First-principles data

r2SCAN meta-GGA predicts that TiAl2Ge (titanium aluminum germanide) (I4/mmm) (remark: metallic, and in good metals electrons carry most of the heat) has a Pugh ratio (K/G) of 1.46, a speed of sound (longitudinal) of 6.97 km/s, a shear wave velocity of 4.17 km/s, a mean sound velocity vm of 4.61 km/s, a Debye temp. of 551 K and a theoretical minimum κL of 1.4 W/m-K. r2SCAN+rVV10 predicts that tin telluride (Pnma) has a cell volume per atom of 32 Å^3/atom. Experiment gives SnTe (Fm-3m) a volume of 31.45 Å³/atom (diffraction). r2SCAN+rVV10 predicts that C26H48Cl2P2Pd (P1) has a Cl 3p electron count per atom (filled states) of 5.6 and an occupied Cl 3p band center relative to the valence band maximum of -1.10 eV. r2SCAN+U+rVV10 gives MnBr2·4H2O (P21/c) an enthalpy of formation of -1.1 eV/atom. In experiments on MnBr2·4H2O (P21/c), the formation enthalpy is -380.1 kcal/mol for MnBr2(H2O)4 (298 K). r2SCAN meta-GGA gives BiGaO3 (bismuth gallium oxide) (Cm) a NLO coefficient d_powder of 7.58 pm/V, a largest nonlinear optical coefficient d with fundamental and second harmonic polarised in the same direction of 12.4 pm/V and a Miller's ratio of 0.112 pm/V. MACE-MPA-0 (machine-learned potential) gives MgNi3S4 (magnesium nickel sulfide) (P-43m) a lowest zone-center optical phonon frequency (negative if imaginary) of 87.68 cm^-1. r2SCAN+rVV10 gives (SiO2)0.68(ZnO)0.32 glass (remark: a learned potential made the glass) a ρ of 2.963 g/cc, a tensile modulus of 62.047 GPa, a mean cation coordination number of 3.964, a bond length (mean) of 1.730 Å and a formation energy per atom (E_form) of -2.610 eV/atom. r2SCAN meta-GGA gives CrMnAs2 (chromium manganese arsenide) (Pmma) a N_3d(EF) of Cr in states/(eV·Cr atom) of 0.33, a N_3d(EF) of Mn in states/(eV·Mn atom) of 0.39, a N_4s(EF) of As in states/(eV·As atom) of 0.039 and a N_4p(EF) of As in states/(eV·As atom) of 0.27.